DFT results

[r²SCAN] NiAs-type IrSn in P63/mmc: volume = 19 Å³/atom; vs experimental value: volume 19.05 Å³/atom (diffraction)